{"formula": "double perovskite Ba₂NdNbO₆", "xc": "HSE06 hybrid DFT", "remark": "4f levels left out", "calculated electronic band gap [eV]": 4.56, "measured": "Ba2NdNbO6 (C2/m): band gap 3.9 eV (nanostructure, UV-visible absorption)"}
{"formula": "Rb3BAs2", "sg": "C2/c", "case": "+5.4% shear strain between [001] and [010]", "xc": "B3PW91", "calculated electronic band gap [eV]": 2.49}
{"formula": "Hf6MnAl2", "sg": "P-62m", "xc": "r2SCAN meta-GGA", "calculated electronic band gap [eV]": 0.00}
{"formula": "monoclinic Pb₇O₄(BO₃)Br₃", "sg": "C2/c, No. 15", "case": "on the r2SCAN structure", "xc": "GLLB-SC", "calculated electronic band gap [eV]": 3.62}
{"formula": "rhombohedral FrRb₂Ag₃P₂", "sg": "R3̄m, No. 166", "xc": "DD-r2SCANH", "calculated electronic band gap [eV]": 2.33}
{"formula": "monoclinic FeP₄", "sg": "C2/c, No. 15", "xc": "r2SCAN meta-GGA", "calculated electronic band gap [eV]": 1.03, "measured": "FeP4 (monoclinic, P21/c): band gap 0.32 eV (300 K, thermal gap, twice the resistivity activation energy, resistivity vs temperature)"}
{"formula": "CaMg2Ga2N4", "sg": "Cm", "xc": "GW (G₀W₀@r2SCAN)", "calculated electronic band gap [eV]": 2.98}
{"formula": "tetragonal LaGe₂TaO₈", "sg": "I4̄, No. 82", "xc": "B3LYP", "calculated electronic band gap [eV]": 5.07}
{"formula": "monoclinic Na₂CdUSe₄", "sg": "P2/m, No. 10", "xc": "r2SCAN+rVV10", "calculated electronic band gap [eV]": 0.49}
{"formula": "wolframite-type ScTaO₄", "sg": "P2/c, No. 13", "case": "-2% uniaxial strain along [100]", "xc": "HSE06 hybrid DFT", "calculated electronic band gap [eV]": 5.72}
{"formula": "cubic Ir₄Ge₃", "sg": "I4̄3d, No. 220", "xc": "r2SCAN meta-GGA", "calculated electronic band gap [eV]": 0.00}
{"formula": "monoclinic Ca₂NiRuO₆", "sg": "C2/m, No. 12", "xc": "HSE06 hybrid DFT", "calculated electronic band gap [eV]": 0.09}
{"formula": "monoclinic CaBeB₂O₅", "sg": "C2, No. 5", "xc": "HSE06 hybrid DFT", "calculated electronic band gap [eV]": 7.13}
{"formula": "tetragonal Rh₄Cu₂In₂BC", "sg": "I4/mmm, No. 139", "case": "+6.75% shear strain between [110] and [001]", "xc": "HSE06 hybrid DFT", "calculated electronic band gap [eV]": 0.00}
{"formula": "orthorhombic Hg₂Zn₃S₄Se", "sg": "Imm2, No. 44", "case": "on the lattice of Cd2Zn3S4Se", "xc": "r2SCAN meta-GGA", "calculated electronic band gap [eV]": 0.93}
{"formula": "MgB2C2", "sg": "Cmce", "xc": "HSE06 hybrid DFT", "calculated electronic band gap [eV]": 1.89}
{"formula": "orthorhombic KLaF₄", "sg": "Pnma, No. 62", "xc": "r2SCAN meta-GGA", "calculated electronic band gap [eV]": 7.19}
{"formula": "monoclinic CsGaTe₂", "sg": "C2, No. 5", "xc": "r2SCAN meta-GGA", "calculated electronic band gap [eV]": 1.95}
{"formula": "GaAlN2", "sg": "Cm", "case": "-1.6% biaxial strain in the (001) plane", "xc": "WC", "calculated electronic band gap [eV]": 3.08}
{"formula": "RbIrF6", "sg": "R-3m", "xc": "mTASK", "calculated electronic band gap [eV]": 0.50}
{"formula": "tetragonal Sr₂NbVO₆", "sg": "I4/m, No. 87", "xc": "r2SCAN+U", "calculated electronic band gap [eV]": 0.53}
{"formula": "AgMgInSe3", "sg": "C2221", "xc": "HSE06 hybrid DFT", "calculated electronic band gap [eV]": 1.69}
{"formula": "hexagonal ScGaO₃", "sg": "P6₃cm, No. 185", "xc": "HSE06 hybrid DFT", "calculated electronic band gap [eV]": 4.99}
{"formula": "orthorhombic TiSe₅", "sg": "Cmcm, No. 63", "case": "at 1.5 GPa", "xc": "rev-vdW-DF2", "calculated electronic band gap [eV]": 0.00}